At the GGA-PBEsol level, PaTaO₅ (Pma2) shows an energy of formation of -3.3 eV per atom.
According to GGA-PBE, SrHfCO (R3m) ((0001) biaxial strain, ε = -2.4%) has a calculated band gap of 0.7 eV.
At the GGA-PBEsol level, Ti3AlC (Pm-3m) shows a Poisson's ratio (Hill average) of 0.227, a longitudinal speed of sound in a polycrystal of 8.484 km/s, a transverse speed of sound in a polycrystal of 5.040 km/s and an elastic Debye temperature of 686.0 K. In the lab, it shows a Poisson's ratio of 0.25 (powder).
According to r2SCAN+rVV10, KTh$_{2}$C$_{2}$Te$_{2}$ (C2/m) has a net moment of 0.0 μB per atom.
At the HSE level, the calcium cadmium fluoride CaCd$_{2}$F$_{6}$ (Immm) shows a calculated band gap of 6.1 eV.
According to r2SCAN+rVV10, NaTl3Be2F8 (P-3m1) has a density of 6.49 g/cm³, an energy above competing phases of -4 meV/atom and a cohesive energy of 4.46 eV/atom.
At the r2SCAN+D4 level, NH$_{4}$PCl$_{4}$ (P$\bar{1}$) shows an energy of formation of -0.7 eV per atom.
According to r2SCAN+rVV10, hexagonal EuCl$_{3}$ has a density of 4.36 g/cm³, an energy above competing phases of 30 meV/atom and a cohesive energy of 3.95 eV/atom. Measurements on EuCl3 (P63/m) find a density of 4.5 g/cm³ (hexagonal, 298 K).
At the GGA-PBEsol level, BePr$_{3}$PTe$_{4}$ (P$\bar{4}$3m) shows a density of states at the Fermi level of 3.447 states/eV per atom, a spin polarisation near the Fermi level of 99.97 % and a largest spin moment on one atom of 1.989 μB.
According to r2SCAN+rVV10, the silver scandium sulfide AgScS$_{2}$ (Pbcn) has a calculated band gap of 1.0 eV.
According to GGA-PBEsol, HfSn2 (P6222) (+2.4% biaxial strain in the (0001) plane) (remark: doubtful) has an energy relative to the unstrained cell of 17.25 meV/atom.
According to r2SCAN+rVV10, the lithium silver vanadium oxide LiAg$_{2}$VO$_{4}$ (Pmn2$_{1}$) has a bulk modulus of 73 GPa.